Simulation summary

| crystal | space group | system | method | remark | result | experimental value |
|---|---|---|---|---|---|---|
| K2MnF6 | P63mc | - | r²SCAN | - | net magnetization 0.33 μB/atom | - |
| NaLi2AlH6 | P21/c | - | r²SCAN | - | net magnetization 0.00 μB/atom | - |
| Si3Cl4F4 | P1 | - | HSE | - | calculated band gap 2.87 eV | - |
| KLaTe2 | R-3m | - | GGA-PBEsol | - | cell length a 4.645 angstrom; c-axis lattice parameter 24.20 angstrom; crystal density 4.774 g/cm3; average nearest-neighbor distance 3.284 angstrom | a = 4.666 Å (single crystal, single-crystal X-ray diffraction) |
| TlF3 | R-3c | - | r2SCAN+rVV10 | - | atomic volume 15.1 Å³/atom | TlF3 (Pnma): volume 12.40 Å³/atom (diffraction) |
| tetragonal scheelite BiVO4 | - | - | r2SCAN+U | - | crystal density 7.05 g/cm3; energy relative to competing phases -58 meV/atom | BiVO4 (pucherite, Pbcn): density 6.63 g/cm³ (calculated from unit cell, X-ray) |
| C54 TiSi2 | Fddd | - | rev-vdW-DF2 | - | net magnetization 0.00 μB/atom | - |
| Ca3Al2Ge3 | Cmcm | - | DFT-LDA | - | crystal density 3.84 g/cm3; density of states at the Fermi energy 0.262 per eV per atom | - |
| PtS2Cl6 | P-1 | - | r2SCAN+D4 | - | atomic volume 25.3 Å³/atom | - |
| NaIn(CO3)2 | P2/c | - | HSE | - | calculated band gap 5.05 eV | - |
| Al3GaP4 | P-43m | +0.75% uniaxial strain along [001] | GGA-PBEsol | - | strain energy 0.315 meV/atom; uniaxial stress σ (positive in tension) 0.657 GPa | - |
| wurtzite AlN | P63mc | - | r²SCAN | - | electron effective mass 0.31 mₑ | - |
| Lu2O2IBr | P2/m | - | HSEsol | - | calculated Eg (direct) 3.50 eV; calculated fundamental gap including spin–orbit effects 3.30 eV; crystal density 7.59 g/cm3; energy relative to competing phases 29 meV/atom | - |
| K3CuO2 | Ibam | - | HSE | - | calculated Eg (direct) 3.20 eV | - |
| MoBr2Cl | Fddd | bands: r2scan | r²SCAN | - | frontier d-band width W 1.17 eV; magnitude of the largest tight-binding hopping matrix element of the frontier d bands 0.287 eV; spread of the on-site energies of the frontier d orbitals 0.08 eV | - |
| zinc-blende BP | - | - | GGA-PBE | - | atomic volume 11.7 Å³/atom | volume 11.77 Å³/atom (diffraction) |
| spinel Lu2MnS4 | - | neutral Lu vacancy (VLu), 28-atom host supercell | GGA-PBEsol | - | total spin magnetic moment of the cell 17 Bohr magnetons; largest local magnetic moment (spin contribution) 4.057 Bohr magnetons | - |
| CaCu2Si2 | I4/mmm | - | PET-OMAD-S (machine-learned potential) | - | G_VRH 60.59 GPa; isotropic Young's modulus in the Voigt–Reuss–Hill (VRH) scheme 150.2 GPa; elastic stiffness coefficient c11 174.6 GPa; elastic stiffness coefficient c12 39.34 GPa; elastic stiffness coefficient c13 63.62 GPa; elastic stiffness coefficient c33 187.0 GPa | - |
| BaCdGe | P63/mmc | - | r²SCAN | - | crystal density 5.83 g/cm3; energy relative to competing phases -40 meV/atom; crystal binding energy relative to isolated atoms 2.91 eV per atom; density of states at the Fermi energy 0.09 per eV per atom | - |
| SrGaSiH | P3m1 | - | r²SCAN | - | crystal density 4.13 g/cm3; energy relative to competing phases -19 meV/atom; crystal binding energy relative to isolated atoms 3.42 eV per atom | - |
| KAsP2S6 | P21 | - | r2SCAN+rVV10 | - | static dielectric constant 9.7 | - |
| CdNi(CN)4 | Immm | - | r²SCAN | - | formation energy 0.24 eV per atom | - |
| Mo2O6·H2O | P-1 | - | r2SCAN+rVV10 | - | static dielectric constant 19.8 | - |
| Ga2Se3 | Cc | at the lattice parameters of Ga2S3 | GGA-PBE | - | calculated minimum vertical band gap 0.967 eV | unstrained Ga2Se3 (α, sphalerite, F-43m): smallest direct gap 2.1 eV |
| Ba3Yb2O5Br | P4/mmm | - | r2SCAN+rVV10 | the magnetic order is undecided | net magnetization 0.09 μB/atom | - |
| ThIrSb | Pnma | - | r2SCAN with spin-orbit coupling | - | E_inv (r2SCAN, negative for inverted bands) -0.41 eV | - |
| SrCdGeSe4 | Ama2 | - | r²SCAN | - | net magnetization 0.00 μB/atom | - |
| AlB2-type TiB2 | P6/mmm | - | MACE-MPA-0 (machine-learned potential) | - | atomic volume 8.5 Å³/atom | volume 8.59 Å³/atom (diffraction) |
| Hf3ZrSe8 | P2/m | 2D form, 2-layer-thick film | PBE+D3(BJ) | - | energy of cleavage 0.46 J m-2 | - |
| Nb2CAs MAX phase | P63/mmc | - | r²SCAN | - | atomic volume 14.4 Å³/atom | - |
| ZnGeN2 | R-3m | (0001) biaxial strain, ε = +2.4% | mBJ | - | electron effective mass 0.38 mₑ | - |
| KO3Br | R3m | - | GGA-PBEsol | without LO-TO splitting | highest optical phonon frequency at Γ 770 cm⁻¹ | - |